compound; space group; case; theory; remark; highest optical phonon frequency at Γ [cm^-1]; experiment
LaBN2; P2_1; -; r2SCAN; without LO-TO splitting; 1187; -
CaBa3; Pm-3m; -; PBEsol; without LO-TO splitting; 111; -
Tl2HgBr4; Pbam; -; r2SCAN+rVV10; without LO-TO splitting; 177; -
CdHgSe2; P3m1; -; PBEsol; without LO-TO splitting; 181; -
Rb3GaO3; C2/m; -; HSE06; without LO-TO splitting; 635; -
RhCuAl4; I422; -; PBEsol; without LO-TO splitting; 354; -
K2SrC2O6; R-3m; -; MACE-MPA-0 (machine-learned potential); without LO-TO splitting; 1371; -
rocksalt sodium chloride; Fm-3m; -1.5% biaxial strain parallel to (001); LDA; without LO-TO splitting; 218; NaCl (Fm-3m): highest zone-centre phonon = 164 cm⁻¹ (film, far-infrared transmission)
D022 titanium trialuminide; I4/mmm; -; PET-OMAD-S (machine-learned potential); without LO-TO splitting; 334; -
CdReCO6; P-1; -; r2SCAN; without LO-TO splitting; 1635; -
CsLiMoO4; I-4; -; r2SCAN+rVV10; without LO-TO splitting; 945; CsLiMoO4 (F-43m): highest zone-centre phonon = 925 cm⁻¹ (single crystal, stimulated Raman scattering)
PbTiS3; P4mm; -; PBEsol; without LO-TO splitting; 463; -
PtK2; Fm-3m; -; PBEsol; without LO-TO splitting; 119; -
GaAlSb2; R-3m; -; PET-OMAD-S (machine-learned potential); without LO-TO splitting; 208; -
dhcp lanthanum; -; -; PBEsol; without LO-TO splitting; 74; -
Ag2CuAl; P3m1; -; EAM (force field); without LO-TO splitting; 258; -
CsNbMoO6; Ima2; -; r2SCAN; without LO-TO splitting; 949; -
B1 potassium fluoride; -; -; PET-OMAD-S (machine-learned potential); without LO-TO splitting; 175; highest zone-centre phonon = 185.8 cm⁻¹
MgZnO2; R3m; +0.75% biaxial strain parallel to (0001); rigid-ion Morse (force field); without LO-TO splitting; 641; -
Heusler MgNi2In; -; -; PBEsol; without LO-TO splitting; 288; -
hcp rhenium; -; -1.2% biaxial strain parallel to (0001); PBE; without LO-TO splitting; 116; -
cesium hexafluorosilicate (Cs2SiF6); Fm-3m; -; r2SCAN; without LO-TO splitting; 718; highest zone-centre phonon = 723 cm⁻¹ (powder, infrared absorption in Nujol mull)
Ge5Sn; I-4m2; -; PBEsol; without LO-TO splitting; 264; -
NaPb; P4/mmm; -; PET-OMAD-S (machine-learned potential); without LO-TO splitting; 155; -
ilmenite-type zinc metasilicate; R-3; -; PBEsol; without LO-TO splitting; 769; -
TaWO5(ClO2); P-1; -; r2SCAN+rVV10; without LO-TO splitting; 1007; -
cubic lithium iodide; -; -1.5% biaxial strain parallel to (001); PBEsol; without LO-TO splitting; 190; LiI (Fm-3m): highest zone-centre phonon = 144 cm⁻¹ (film, far-infrared transmission)
zincite (zinc oxide); -; -; PBEsol; without LO-TO splitting; 531; highest zone-centre phonon = 552 cm⁻¹ (the silent B1 mode, at 10 K, by inelastic neutron scattering, on a single crystal)
K2TeSe4; C2/m; -; r2SCAN+rVV10; without LO-TO splitting; 252; -
white tin (tin); -; -; PET-OMAD-S (machine-learned potential); without LO-TO splitting; 130; highest zone-centre phonon = 126.6 cm⁻¹ (β-Sn, Γ5 mode, zero-pressure value of fit to pressure data, Raman spectroscopy)
quartz (silica); P3_121; +1% biaxial strain parallel to (0001); PBEsol; without LO-TO splitting; 1143; unstrained SiO2 (P3221): highest zone-centre phonon = 1157 cm⁻¹ (1.5 K, infrared reflectivity fit)
rocksalt lead selenide; -; -1.6% biaxial strain parallel to (001); PET-MAD-S 1.6 (machine-learned potential); without LO-TO splitting; 66; unstrained PbSe (Fm-3m): zone-centre TO phonon = 44 cm⁻¹ (300 K)